formula	symmetry	system	method	remark	result	expt.
trigonal Na$_{3}$LiZn$_{2}$H$_{8}$	#164	-	r2SCAN shifted to the HSE06 gap	-	onset of direct absorption at 1 per μm 5.49 eV; computed onset above band gap 0.43 eV; onset of direct absorption at 10 per μm 5.64 eV; direct absorption at 589 nm 0.00 per μm; efficiency of an ideal solar cell 0.5 μm thick by direct absorption 0.0 %	-
orthorhombic Ni(O$_{2}$)F	#20	-	r2SCAN	-	mean spins with what they induce (Ni) 1 μB	-
tetragonal Sr$_{2}$YPd$_{4}$Sb$_{3}$	#115	-	r2SCAN	-	field gradient Vzz (Sr) 2.33 ×10²¹ V/m²; field gradient's asymmetry (Sr) 0.71; quadrupole coupling size (Sr) 17.2 MHz; highest NQR line (Sr) 2.74 MHz; field gradient Vzz (Y) 7.51 ×10²¹ V/m²; field gradient's asymmetry (Y) 0.00	-
CrSnO4	P21/c	-	r2SCAN+U and HSE06	-	strongest infrared line 466 cm-1; strongest infrared line's intensity 1155 km/mol; total infrared intensity 8687 km/mol; highest polar longitudinal frequency 807 cm-1	-
Sb$_{2}$Se$_{3}$ (100) grown on MgGeP$_{2}$ (001)	-	-	r2SCAN+rVV10	-	work of separation 0.77 J/m²; shortest distance across 2.31 Å; interface dipole 0.20 eV	-
hexagonal BaCaPH	#186	-	r2SCAN	-	lattice constant a 4.779 Å; lattice constant c 10.87 Å; density 3.232 g/cm³; mean distance to the nearest neighbour 2.554 Å	-
hexagonal ScIr$_{3}$B$_{2}$	#191	-	mBEEF	-	density of states within about 0.4 eV of the Fermi level 0.335 states/eV per atom	-
monoclinic Ba$_{5}$SnTa$_{36}$O$_{96}$	#5	-	HSE06	-	computed band gap 3.29 eV	-
monoclinic Ca$_{6}$TeSe$_{5}$	#12	for T = 600 K	r2SCAN+rVV10	-	lattice thermal conductivity (a) 3.9 W/(m K); lattice thermal conductivity (b) 3.7 W/(m K); lattice thermal conductivity (c) 4.0 W/(m K)	-
InSb$_{2}$Se	-	isolated sheet, 180°-twisted bilayer, Sb-on-Se stacking	LDA	-	computed band gap 0.00 eV	-
tetragonal SrCu$_{9}$Sn$_{4}$	#140	(101) surface plane, Sr-terminated, with Cu beneath	r2SCAN	-	work function 3.39 eV	-
monoclinic Sc$_{4}$BBrCl$_{4}$	#12	-	HSEsol	-	density of states within about 0.2 eV of the Fermi level 0.329 states/eV per atom	-
orthorhombic Ti$_{2}$Cr	#63	-	r2SCAN	-	largest spin moment within a sphere 3.23 μB	-
rhombohedral Pb$_{2}$Zn$_{3}$STe$_{4}$	#160	in the Cd$_{2}$Zn$_{3}$STe$_{4}$ lattice	r2SCAN	-	hole mass (harmonic mean over directions) 0.410 m_e	-
monoclinic strontium pyrophosphate	#12	-	r2SCAN	-	volume 14.7 Å³/atom	Sr2P2O7 (Pna21): volume = 14.42 Å³/atom (diffraction)
tetragonal TaCo$_{3}$Ga$_{2}$	#123	-	r2SCAN	-	states at Fermi level with spin-orbit coupling 0.48 per eV per atom	-
tetragonal ScZrPt$_{6}$	#123	-	r2SCAN	-	mean Bader basin volume (Sc) 9.2 Å³; mean Bader basin volume (Zr) 11.3 Å³; mean Bader basin volume (Pt) 17.9 Å³	-
monoclinic CaY$_{4}$Se$_{7}$	#8	-	revPBE0	-	computed band gap 2.16 eV	-
orthorhombic TaV$_{2}$Sb	#40	-	r2SCAN	-	elastic constant (C11) 376 GPa; elastic constant (C12) 94.3 GPa; elastic constant (C13) 91.4 GPa; elastic constant (C22) 271 GPa; elastic constant (C23) 154 GPa; elastic constant (C33) 275 GPa	-
tetragonal SrCa$_{2}$F$_{6}$	#139	-	r2SCAN	-	mean Bader charge (Sr) 1.71 e; mean Bader charge (Ca) 1.70 e; mean Bader charge (F) -0.85 e	-
Nb4SiTe4	Pbam	at 300 K	r2SCAN+rVV10	-	frequency below which heat is carried in 100 nm grains (50%) 45 cm-1; frequency below which heat is carried in 100 nm grains (90%) 232 cm-1	-
Y$_{2}$O$_{3}$ (110) deposited on BeSe (110)	-	-	r2SCAN+rVV10 with HSE06 band edges	-	valence offset (film less substrate) -2.64 eV; conduction offset (film less substrate) -0.30 eV	-
tetragonal PbCaSn$_{2}$O$_{6}$	#123	-	evGW0@r2SCAN	-	computed smallest direct gap 3.678 eV	-
orthorhombic Na$_{2}$HgF$_{6}$	#58	-	r2SCAN	-	field gradient Vzz (Na) 0.23 ×10²¹ V/m²; field gradient's asymmetry (Na) 0.86; quadrupole coupling size (Na) 0.570 MHz; highest NQR line (Na) 0.318 MHz	-
orthorhombic SrBr$_{2}$·H$_{2}$O	#62	-	r2SCAN	-	electron Frohlich coupling 2.94; electron polaron binding 82 meV; electron polaron mass 0.59 m_e; hole Frohlich coupling 6.53; mean longitudinal polar phonon 27 meV	-
MgZr3Pd12	P4/mmm	-	r2SCAN	-	resistivity at 300 K of a square wire 8 nm wide in r2SCAN, with any correction for spin-orbit coupling 18.3 μΩ cm; Drude lifetime of the electrons at 300 K 35.3 fs; phonon-limited resistivity at 77 K by Ziman's formula in r2SCAN, with any correction for spin-orbit coupling 1.71 μΩ cm; plasma energy in r2SCAN 3.50 eV; rise of the phonon-limited resistivity with temperature at 300 K in r2SCAN, with any correction for spin-orbit coupling 0.362 % per K; ratio of the highest to the lowest resistivity by direction in r2SCAN, with any correction for spin-orbit coupling 1.92	-
triclinic C$_{13}$H$_{20}$Br$_{2}$N$_{4}$Ni	#2	-	r2SCAN+rVV10	-	magnetisation 0.060 T	-
monoclinic Sr$_{2}$CaSbO$_{6}$	#14	(11$\bar{1}$) surface plane	r2SCAN	-	surface energy 0.79 J/m2	-
orthorhombic Mg$_{14}$GaBi	#38	-	r2SCAN	-	elastic constant (C44) 18.9 GPa; elastic constant (C55) 14.8 GPa; elastic constant (C66) 13.3 GPa	-
orthorhombic Hf$_{2}$Se$_{3}$S	#31	-	r2SCAN+rVV10	-	bulk modulus 35 GPa	-
Ca2GaTaO6	P21/c	-	r2SCAN	-	rms displacement along one axis at 298 K (Ca) 0.082 Å; rms displacement along one axis at 298 K (Ga) 0.059 Å; rms displacement along one axis at 298 K (Ta) 0.053 Å; rms displacement along one axis at 298 K (O) 0.077 Å	-
tetragonal LaMnTiPb$_{2}$	#119	-	LDA	not the ground state; doubtful	net moment 0.39 μB/atom	-